We ran r2SCAN+rVV10 on SnS monolayer supported on V(110) (remark: the sheet didn't stay whole) and found that its unrelaxed work of adhesion is 5.47 J/m², its WF of the contact is 5.03 eV and its ΔE_vac on adding the sheet is -0.819 eV.

We ran HSE06 on PtMnO₃ (space group R-3) and found that its calculated lowest direct band-gap energy E_dir is 2.817 eV and its highest spin magnetic moment among all atomic sites is 4.523 Bohr magnetons.

We ran r2SCAN on the (111) surface of ScB4 (space group P4/mbm) (ending in half a plane of Sc over 2 B) and found that its surface formation energy is 1.8 J/m².

We ran r2SCAN on a (11-1)-oriented surface of Mg₅CaSe₆ (space group C2/m) (Se termination above 2 Mg) and found that its scalar surface stress ½ Tr f (positive if tensile) is -0.1 N/m.

When n-type carriers in ZnSO₄ (space group Pnma) is calculated with r2SCAN + SOC, the Seebeck coefficient α for a doping density of 1e+18/cm³ at 600 K is -487 uV/K, the Seebeck coefficient α for a doping density of 1e+19/cm³ at 600 K is -291 uV/K and the Seebeck coefficient α for a doping density of 1e+20/cm³ at 600 K is -119 uV/K.

We ran r2SCAN on AlMg₂Si₂ (space group P4/mbm) and found that its minimum Si–Si interatomic distance is 2.34 angstrom, its nearest-neighbour bond length d(Al–Si) is 2.57 angstrom and its nearest-neighbour bond length d(Mg–Si) is 2.76 angstrom.

When a neutral Ba-site vacancy (V_Ba) in SnBa (space group Cmcm) (Ba-rich) is calculated with r2SCAN, the formation energy of the unrelaxed defect is 2.48 eV.

When F on the O site (F_O) in NaAuI₄O₁₂ (space group P1) (site 1a at 0.85 0.34 0.55) is calculated with r2SCAN with HSE06 band edges, the charge-state transition level (+/0) referenced to the VBM is 2.60 eV, the charge-state transition level (+/0) under the CBM is 1.00 eV, the charge-state transition level (0/-) referenced to the VBM is 2.88 eV and the charge-state transition level (0/-) under the CBM is 0.72 eV.

When SrCsCl₃ (space group P4/mbm) is calculated with r2SCAN+rVV10, the avg. Bader charge (Cs) is 0.88 e, the avg. Bader charge (Sr) is 1.62 e and the avg. Bader charge (Cl) is -0.83 e.

We ran r2SCAN on MoSc₂O₆ (space group P4₂/mnm) and found that its elastic constant C11 is 247 GPa, its elastic constant C12 is 177 GPa, its elastic constant C13 is 130 GPa, its elastic constant C33 is 419 GPa, its elastic constant C44 is 86.4 GPa and its elastic constant C66 is 181 GPa.

When Fr2CaH4 (space group I4/mmm) (at 300 K) is calculated with r2SCAN, the median mean free path (MFP) of heat-conducting phonons is 31 nm, the median speed of heat-carrying phonons is 1.4 km s⁻¹ and the median relaxation time τ of the heat carriers is 28 ps.

We ran r2SCAN on AuTa₃C₂ (space group P6₃/mmc) and found that its bulk modulus B_0 is 253 GPa.

We ran r2SCAN+rVV10 on PaCe₃Tl₃Se₈ (space group R-3m) and found that its energy above the convex hull is 34 meV/atom, its cohesive energy per atom is 4.81 eV/atom, its calculated density is 6.42 g/cm³ and its ΔH_f (incl. SOC) is -1.536 eV/atom.

We ran r2SCAN+rVV10 on amorphous Ge–Si–Te (23 at.% Ge, 25 at.% Si and 52 at.% Te) (remark: a learned potential made the glass) and found that its mass density (ρ) is 4.705 g/cm³, its elastic modulus (E) is 26.028 GPa, its mean coordination number is 2.957, its average bond length is 2.577 angstrom and its ΔE_form is 0.059 eV/atom.

We ran r2SCAN+rVV10 with HSE06 band edges on Se on the Br site (Se_Br) in β-ZrNBr (remark: further charges may be stable) and found that its FWHM at 300 K of the luminescence from electron capture by a centre of charge 0 is 0.45 eV.

We ran r2SCAN on Cs3Mn2H9 (space group P63/mmc) and found that its effective hole mass parallel to the ab plane is 24 m0 and its hole effective mass along the c axis is 12 m0.

We ran r2SCAN + SOC on InBi₂S₄F (space group C2/m) and found that its σ/τ (undoped, 900 K) is 0.00025 ×10¹⁸ per Ω m s.

When PbIn₂ (space group C2/m) is calculated with LDA, the calculated bandgap is 0.0 eV.

When In₅Ir₂Sc₄ (space group P2/m) is calculated with r2SCAN, the nearest-neighbour bond length d(Sc–Ir) is 2.64 angstrom, the nearest-neighbour bond length d(Ir–In) is 2.84 angstrom and the minimum In–In interatomic distance is 2.99 angstrom.

When Sn₃MgN₄ (space group I4/mmm) is calculated with r2SCAN, the density of electronic states g(E) within roughly 0.2 eV on either side of the Fermi level is 0.191 states/eV per atom.

We ran r2SCAN on the (170) surface of CaPtGa2 (space group Cmcm) and found that its surface formation energy is 1.0 J/m².

When Br on the Se site (Br_Se) in BeMgSe₂ (space group I-42d) (in the growth that favours it most) is calculated with r2SCAN with HSE06 band edges (remark: further charges may be stable), the defect formation energy at the valence band maximum (q = +1) is -1.17 eV and the defect formation energy at the valence band maximum (q = -1) is 5.76 eV.

We ran HSE06 on α-NbO2 (space group I41/a) (at 3 GPa) and found that its volume per atom is 11 Å3/atom. As measured, NbO2 (I41/a) at ambient pressure has a volume of 11.72 Å³/atom (diffraction).

We ran r2SCAN on SrSc2Si3O10 (space group P21/m) and found that its averaged Sr self-IFC is 100 N/m, its averaged Sc self-IFC is 260 N/m, its averaged Si self-IFC is 736 N/m and its averaged O self-IFC is 312 N/m.

We ran the study of a defect in HSE06 (with r2SCAN's lattice and size correction) on interstitial Co in Ag3PS4 (space group Pmn21) and found that its donor level below the CBM (HSE06) is 0.86 eV, its E_A − E_VBM of the defect (HSE06) is 1.88 eV and its HSE06 ionization energy of the deepest defect level, measured from the nearer band edge is 0.86 eV.

When Zr₂Rh deposited on SiGe(100) is calculated with r2SCAN, the specific interface energy γ_i is -0.52 J/m².

We ran optB88-vdW on a (001)-oriented surface of alpha-FeSi₂ (20.4 Å film) (remark: doubtful: it includes the strain energy of another functional's geometry) and found that its surface formation energy is 2.1 J/m².

We ran r2SCAN on Cu₃Te₂ (space group P-42₁m) and found that its V_zz(Te) is 8.08 ×10²¹ V/m² and its tellurium electric field gradient (EFG) asymmetry parameter is 0.49.

We ran HSE06 + SOC on p-type transport in CaAl2Si2-type Mg₂BaAs₂ and found that its Seebeck coefficient α for a doping density of 1e+18/cm³ at 600 K is 592 uV/K, its Seebeck coefficient α for a doping density of 1e+19/cm³ at 600 K is 395 uV/K, its Seebeck coefficient α for a doping density of 1e+20/cm³ at 600 K is 212 uV/K and its Seebeck coefficient α for a doping density of 1e+21/cm³ at 600 K is 89 uV/K.

When ordered Ba₀.₂Sr₀.₈Zn (space group P4/mmm) is calculated with r2SCAN, the elastic constant C11 is 47.5 GPa, the elastic constant C12 is 16.6 GPa, the elastic constant C13 is 16.6 GPa, the elastic constant C33 is 47.9 GPa, the elastic constant C44 is 19.7 GPa and the elastic constant C66 is 22.1 GPa.

When Al2GeTe (space group I-42d) is calculated with r2SCAN+rVV10, the elastic constant C11 is 86.2 GPa, the elastic constant C12 is 42.8 GPa, the elastic constant C13 is 42.1 GPa, the elastic constant C33 is 89.8 GPa, the elastic constant C44 is 41.4 GPa and the elastic constant C66 is 42.1 GPa.

When holes in ErVO4 (space group I41/amd) is calculated with HSE06, the Seebeck coefficient α for a doping density of 1e+18/cm³ at 300 K is 709 uV/K, the Seebeck coefficient α for a doping density of 1e+19/cm³ at 300 K is 511 uV/K, the Seebeck coefficient α for a doping density of 1e+20/cm³ at 300 K is 314 uV/K and the Seebeck coefficient α for a doping density of 1e+21/cm³ at 300 K is 137 uV/K.